Task: give the experimental result for NaGdO2 (α-LiFeO2 type, I41/amd, Z = 4).
Answer: conventional cell volume 228.7 Å³

Task: give the experimental result for Sb3Pd8 (R3, hexagonal axes, Z = 12, diffraction).
Answer: conventional cell volume 2155 Å³

Task: give the experimental result for Cs2PoCl6 (face-centered cubic, Fm-3m, Z = 4).
Answer: conventional cell volume 1188 Å³

Q: What conventional cell volume has been measured for BaHI3O9 (P21/c, Z = 4, 296 K, diffraction)?
A: 856.9 Å³.